Calculated properties

Within SevenNet-0 (machine-learned potential), Ta2Cr3Fe [R-3m] is found to have a formation energy of -0.25 eV/atom.
A Fe dopant on a Zn site (Fe$_\text{Zn}$) in ZnAu$_2$F$_8$ (zinc gold fluoride) [P2$_1$/c, monoclinic] was studied in r2SCAN with HSE06 band edges, where its zero-phonon line for hole capture in charge state 0 equals 2.26 eV, its Franck-Condon shift d$_{FC}$ for capture of a hole by a center of charge 0 equals 0.36 eV, its mean phonon energy E$_{ph}$ for capture of a hole by the 0 charge state equals 61 meV, its lower limit of the Huang-Rhys parameter for hole capture at q = 0 equals 5.9, its classical hole capture barrier from the configuration coordinate diagram (initial charge 0) equals 2.49 eV and its emission maximum assuming radiative hole capture by a center of charge 0 equals 1.90 eV.
Li$_2$O(111)/AgCoO$_2$(0001) was studied in r2SCAN+rVV10, where its ideal work of separation (W$_{sep}$) equals 1.03 J m⁻², its minimum atom–atom distance between film and substrate equals 2.16 Å and its dipole-induced potential shift at the interface equals -2.87 eV.
Experimentally, CaTiO3 (Pnma) has a volume of 11.18 Å³/atom (diffraction). orthorhombic CaTiO$_3$ [Pnma, orthorhombic] was studied in DFT-r2SCAN, where its atomic volume equals 11.2 Å3/atom.
Li$_3$TmSc$_2$Se$_6$ (lithium thulium scandium selenide) [C2/m, monoclinic] was studied in DFT-r2SCAN, where its formation energy equals -1.87 eV/atom.
Interstitial H (H$_\text{i}$) in Li$_2$HfO$_3$ (lithium hafnium oxide) [C2/c, monoclinic] (at the allowed chemical potentials that minimize its formation energy) was studied in r2SCAN with HSE06 band edges, where its formation energy ΔE$_f$ with the Fermi level at the center of the bandgap equals 0.92 eV.
Within DFT-r2SCAN, CaPt$_2$SnSb (calcium platinum tin antimonide) [P2$_1$/m, monoclinic] is found to have a DOS at the Fermi level of 0.39 per eV per atom.
Within r2SCAN+rVV10, LiHCl2 [Cm] is found to have a calculated direct gap E$_g$^dir of 6.39 eV.
LaPd$_2$Al$_2$ intermetallic [P4/nmm, tetragonal] was studied in DFT-r2SCAN, where its a-axis plasma energy equals 4.9 eV and its Drude plasma energy ħω_p in the c direction equals 2.7 eV.
In the lab, unstrained Ni3Sn (P63/mmc) shows a band gap of 0 eV (a metal, no gap). Ni3Sn [P63/mmc] (-2% uniaxial strain along [0001]) was studied in DFT-PBEsol, where its calculated electronic band gap equals 0.00 eV.
a stack of two ZrI$_2$ monolayers was studied in r2SCAN+rVV10 (remark: this method failed a lab check: normal stiffness), where its k$_n$ equals 41.0 GPa/nm.
Within DFT-r2SCAN, Li2PRb [Pmmn] is found to have a number of 4p electrons per rubidium atom in filled states of 6.0, a Rb 4p-band center vs. VBM (occupied states) of -12.20 eV, a number of 3p electrons per phosphorus atom in filled states of 4.9 and a P 3p-band center vs. VBM (occupied states) of -1.14 eV.
MgNiSnO$_4$ (magnesium nickel tin oxide) [Imma, orthorhombic] (calculated at 600 K) was studied in r2SCAN+U, where its 50% thermal conductivity accumulation frequency equals 65 cm-1 and its 90% thermal conductivity accumulation frequency equals 168 cm-1.
Within mTASK, BeHg$_3$S$_4$ (beryllium mercury sulfide) [P$\bar{4}$3m, cubic] is found to have a m$_h$* (harmonic average over directions) of 0.860 m0.
Measurements on NaMnO2 (Pmmn) find a volume of 10.84 Å³/atom (diffraction). Within r2SCAN+U, NaMnO$_2$ (sodium manganese oxide) [Pmmn, orthorhombic] is found to have an atomic volume of 10.8 Å3/atom.
Within r2SCAN+rVV10, Ge$_3$Cl$_5$F [Cm, monoclinic] is found to have an electron mass parallel to the b-axis of 0.31 m0, a m$_e$* at 18° from [101] of 4.9 m0 and a m$_e$* at 11° from [10$\bar{1}$] of 8.2 m0.
Within DFT-r2SCAN, Fe$_3$Co$_4$Ge$_2$ (iron cobalt germanide) [P$\bar{3}$m1, trigonal] is found to have an average self-force constant of Fe of 170 N/m, an average self-force constant of Co of 166 N/m and an average self-force constant of Ge of 166 N/m.
Ca$_5$Ge$_2$P$_6$ [Pbam, orthorhombic] (calculated at 300 K) was studied in DFT-r2SCAN, where its 50% thermal conductivity accumulation frequency equals 67 cm-1 and its 90% thermal conductivity accumulation frequency equals 159 cm-1.
CsTlO2 [R-3m] was studied in DFT-r2SCAN, where its bulk modulus B equals 80 GPa.
La$_6$GeAs$_2$Se$_3$ [C2/m, monoclinic] was studied in r2SCAN+rVV10, where its DOS at the Fermi level equals 0.33 per eV per atom.
Ni2CrTi3(PO4)6 [R3] was studied in r2SCAN+U, where its d$_{NN}$(P–O) equals 1.50 Å, its d$_{NN}$(Ti–O) equals 1.86 Å, its d$_{NN}$(Cr–O) equals 1.93 Å and its d$_{NN}$(Ni–O) equals 2.11 Å.
Within DFT-r2SCAN, the (1 1 1) surface of ZrNi$_4$Zn intermetallic [F$\bar{4}$3m, cubic] (top layer 3 Ni, then Zr) is found to have a work function Φ of 4.91 eV.
When FeB (Pnma) is measured, the formation enthalpy is -71.13 kJ/mol (298 K). beta-FeB was studied in the RPA on formation and cohesion (on r2SCAN's orbitals), where its E$_{coh}$ (RPA) equals 5.15 eV/atom and its formation energy E$_f$ at the RPA level equals -0.242 eV/atom.
Measurements on LaNbO4 (C2/c) find a volume of 13.85 Å³/atom (diffraction). Within r2SCANh, LaNbO$_4$ (lanthanum niobium oxide) [Cmc2$_1$, orthorhombic] is found to have an atomic volume of 13.6 Å3/atom.
Within DFT-r2SCAN, high-BaSi$_2$O$_5$ (calculated at 300 K) is found to have a 90% thermal conductivity accumulation frequency of 614 cm-1.
AlPTe$_2$Se$_2$ [P1, triclinic] was studied in DFT-HSE06, where its ρ$_{calc}$ equals 4.226 g cm⁻³, its average nearest-neighbor distance ⟨d$_{NN}$⟩ equals 2.335 Å, its length of lattice vector a equals 6.168 Å, its lattice constant b equals 6.204 Å, its lattice parameter c equals 6.334 Å and its average of the 2 shortest interatomic distances from the Te site equals 2.550 Å.
Conduction electrons in La$_2$YSbO$_7$ [Imma, orthorhombic] was studied in r2SCAN+SOC, where its maximum PF/τ at room temperature equals 3.0 ×10¹⁰ W/(m K² s), its maximum PF/τ at 600 K equals 7.9 ×10¹⁰ W/(m K² s) and its maximum PF/τ at 900 K equals 13 ×10¹⁰ W/(m K² s).
Within r2SCAN+U shifted to the HSE06 gap, Na$_2$MnSiO$_4$ [Pc, monoclinic] is found to have a refractive index at 23° from [001] at a wavelength of 589 nm of 1.62, a n(589 nm) at 14° from the a axis of 1.63 and a n (E ∥ b, λ = 589 nm) of 1.63.
Measurements on Al2O3 (R-3c) find a bulk modulus of 254 GPa (corundum, polycrystal, 298 K). Within DFT-PBEsol, α-Al2O3 [R-3c] is found to have a bulk modulus B of 242 GPa.
Within DFT-r2SCAN, Fr2Tl2I3Br [Pm] is found to have an ε$_∞$ (isotropic average) of 3.525 and an orientationally averaged refractive index in the long-wavelength limit of 1.877.
Within r2SCAN+rVV10 shifted to the HSE06 gap, LiTl2RuCl6 [P-3m1] is found to have a calculated optical absorption onset relative to E$_g$ of 0.25 eV, a direct optical absorption onset E$_{onset}$ at 10 μm⁻¹ of 3.18 eV, an α$_{dir}$(589 nm) of 0.21 per μm and a photovoltaic efficiency limit of a 0.5 μm film from direct optical transitions of 8.0 %.
Within DFT-r2SCAN, BaAg$_2$O$_2$ (barium silver oxide) [I4$_1$/amd, tetragonal] is found to have a VB1–VB2 splitting of 0.00 eV.